Computed values

| compound | symmetry | system | method | remark | result | observed |
|---|---|---|---|---|---|---|
| magnesium aluminum sulfide (Mg2Al2S5) | P-3m1 | antisite Al on the Mg sublattice (Al_Mg), in the growth limit that most favours this defect | r²SCAN+rVV10 with HSE06 band edges | - | ΔH_f (E_F = E_VBM + E_g/2) -0.57 eV | - |
| Mn7Co | Im-3m | - | r2SCAN | - | net spin moment 0.71 μB per atom | - |
| KCuTeSe3 | P2_1/m | - | r²SCAN+rVV10 | - | absorption cross section per unit volume of a small sphere in water from 400 to 700 nm 9.5 μm²/μm³; absorption cross section per unit volume of a small sphere in water from 700 to 1350 nm 2.0 μm²/μm³ | - |
| hafnium zirconium tin selenide (Hf2ZrSn2Se10) | P-1 | neutral missing Se atom (v_Se) (next to 1 Sn and 2 Zr), 30-atom simulation cell | LDA | - | near-Fermi-level density of states (DOS, window half-width ≈ 0.4 eV) 0.218 states/eV per atom | - |
| NaMg3AlMo5O20 | P-1 | - | r2SCAN | - | Al 3p electron count per atom (filled states) 0.6; band center ε_3p − E_VBM of occupied Al states -4.30 eV; Mo 4d electron count per atom (filled states) 3.4; band center ε_4d − E_VBM of occupied Mo states -3.76 eV; O 2p electron count per atom (filled states) 4.9; band center ε_2p − E_VBM of occupied O states -2.11 eV | - |
| calcium lanthanum nitride (CaLaN) | P4/nmm | - | r²SCAN+rVV10 | - | layer exfoliation energy 63.5 meV Å⁻²; energy of exfoliation 152 meV/atom; single-layer electronic density of states at the Fermi energy 0.56 per eV per atom; monolayer work function 2.84 eV; layer thickness d (between outermost atomic centres) 7.34 Å | - |
| AgIn3As2Se2 | P-4m2 | (001) surface, a half layer of Ag termination above Se | r²SCAN+rVV10 | - | isotropic surface stress f (tensile positive) 0.2 N/m | - |
| rubidium potassium silver fluoride (RbK2AgF6) | P2_1/c | - | r2SCAN | - | calculated lowest direct bandgap 2.43 eV | - |
| perovskite KZnF3 | - | - | HSEsol | - | isotropic shear modulus 40.4 GPa; polycrystalline Young's modulus E 105 GPa; isotropic Poisson's ratio 0.296; elastic stiffness coefficient c11 148 GPa; elastic stiffness coefficient c12 54.9 GPa; elastic stiffness coefficient c13 54.9 GPa | shear modulus 39.2 GPa (cubic perovskite, 295 K, Hill average of measured single-crystal elastic constants, ultrasonic pulse), Poisson's ratio 0.289 (cubic perovskite, 295 K, Hill average of measured single-crystal elastic constants, ultrasonic pulse), C11 134.5 GPa, C12 52.7 GPa |
| CrMnNiGa intermetallic | F-43m | - | r2SCAN | - | μ_0M_s 0.35 T; spin polarisation at the Fermi level -29 % | - |
| Ag8Zn2Ga | C2/m | - | r2SCAN | - | EFG tensor eigenvalue V_zz for Zn -1.02 ×10²¹ V/m²; EFG asymmetry parameter η at the Zn site 0.53; size of the Zn NMR quadrupolar coupling C_Q 3.00 MHz; Zn NQR frequency ν_NQR (highest line) 0.857 MHz; EFG tensor eigenvalue V_zz for Ga -1.59 ×10²¹ V/m²; EFG asymmetry parameter η at the Ga site 0.27 | - |
| CaCdOS | P6_3mc | - | PBEsol | - | E_f -1.74 eV atom⁻¹ | - |
| copper iron vanadium oxide (CuFeV4O12) | C2 | - | r²SCAN+U and HSE06 | - | second-order elastic constant C11 117 GPa; second-order elastic constant C12 50.5 GPa; second-order elastic constant C13 50.9 GPa; second-order elastic constant C22 93.4 GPa; second-order elastic constant C23 47.4 GPa; second-order elastic constant C33 109 GPa | - |
| scheelite SrWO4 | - | - | r2SCAN | - | effective mass of electrons 3.40 m0 | - |
| amorphous Al0.75Mg0.19La0.06Ox | - | - | r²SCAN+rVV10 | a learned potential made the glass | electronic dielectric constant ε_el 2.93; static dielectric constant ε_0 9.65 | - |
| lithium beryllium phosphide (LiBeP) | P4/nmm | missing Li atom (v_Li) | r²SCAN with HSE06 band edges | - | acceptor ionization energy (0/−1) 0.03 eV; (0/−1) thermodynamic transition level below the conduction band edge 1.74 eV | - |
| Ce3AgGeS7 | P63 | - | r2SCAN | - | net spin moment 0.25 μB per atom | - |
| TaNiAu intermetallic | Imm2 | - | r2SCAN | metallic, and in good metals electrons carry most of the heat | Pugh's ductility index (B/G) 3.85; speed of sound (longitudinal) 4.28 km/s; sound velocity v_T (shear mode) 1.88 km/s; mean sound speed 2.12 km/s; θ_D 256 K; κ_min 0.73 W/(m K) | - |
| SrAg2SiSe4 | I222 | - | r²SCAN+rVV10 | - | average Bader volume of Ag 21.4 Å^3; average Bader volume of Sr 20.1 Å^3; average Bader volume of Si 8.1 Å^3; average Bader volume of Se 31.4 Å^3 | - |
| K2Cu3PdF12 | C2 | - | r²SCAN+U | - | ΔE_hull 38 meV/atom; density 3.62 g cm⁻³ | - |
| Ba6Ge5N2 | Pmmn | - | r2SCAN | - | elastic shear modulus 23.2 GPa; modulus of elasticity in tension 58.2 GPa; Poisson's ratio 0.25; density 5.27 g cm⁻³; bulk modulus B 39.5 GPa; universal elastic anisotropy (A_U) 0.23 | - |
| CoTe2 | Pa-3 | - | r²SCAN+rVV10 | - | density 8.19 g cm⁻³; decomposition energy (negative if stable) 13 meV/atom; atomization energy per atom 3.51 eV atom⁻¹; density of states at the Fermi level 0.25 per eV per atom | CoTe2 (marcasite, Pnnm): density 8 g/cm³ (from X-ray cell), cohesive energy 3.1 eV per atom (atomization enthalpy at 298 K, emf cell) |
| Mg3TiCo2 intermetallic | Fd-3m | - | r2SCAN | - | DOS at E_F 0.51 per eV per atom | - |
| Sn(100)/monolayer PtSe2 junction | - | - | r²SCAN+rVV10 | - | work of adhesion W_adh for rigid separation 0.492 J/m^2; interlayer distance 2.98 Å; WF of the contact 4.16 eV; vacuum level shift on adding the 2D layer 0.629 eV | - |
| BaSn2 intermetallic | P-3m1 | temperature: 300 | r²SCAN+rVV10 | - | four-phonon (4ph) share of scattering among the phonons responsible for heat transport at 300 K from the Peierls–Boltzmann equation in r2SCAN 10.5 %; thermal-conductivity-weighted median phonon mean free path at 300 K from r2SCAN BTE calculations 24.9 nm | - |
| Sr2Ag2Sn intermetallic | C2/c | - | r2SCAN | - | interband contribution to ε_2 at 0.5 eV 28; interband contribution to ε_2 at 0.75 eV 41; interband contribution to ε_2 at 1 eV 39; interband contribution to ε_2 at 1.25 eV 38; interband contribution to ε_2 at 1.5 eV 25; interband contribution to ε_2 at 2 eV 17 | - |
| titanium tantalum niobium carbide (TiTa2Nb2C4) | Cm | - | HISS+SOC | - | calculated E_gap 0.00 eV | - |
| copper cobalt oxide (Cu2CoO3) | Pmmn | temperature: 300 K | r²SCAN+U | - | κ_lat (a axis) 18 W/(m K); lattice contribution to the b-axis thermal conductivity 16 W/(m K); lattice thermal conductivity κ_l in the c direction 8.7 W/(m K) | - |
| SrIrGe2 | Cmcm | - | r2SCAN | - | CIELAB lightness L* 70; redness (a*) 1; CIELAB yellow-blue coordinate b* 6; metric chroma C*_ab 7 | - |
| amorphous Zn0.46Ga0.23In0.17W0.14Ox | - | - | r²SCAN+rVV10 | a learned potential made the glass | phonon heat capacity C_v(500 K) in the harmonic approximation 0.482 J g⁻¹ K⁻¹; phonon heat capacity C_v(600 K) in the harmonic approximation 0.497 J g⁻¹ K⁻¹ | - |
| TaNiP | P63/mmc | - | PBEsol | - | intrinsic resistivity at 300 K 80.6 uOhm cm | - |
| titanium zirconium molybdenum selenide (Ti2ZrMoSe8) | - | nanosheet | PBEsol | - | near-Fermi-level density of states (DOS, window half-width ≈ 0.4 eV) 0.482 states/eV per atom; spin polarisation of the electronic states near the Fermi level 4.06 %; largest local spin magnetic moment μ_spin 0.486 μ_B | - |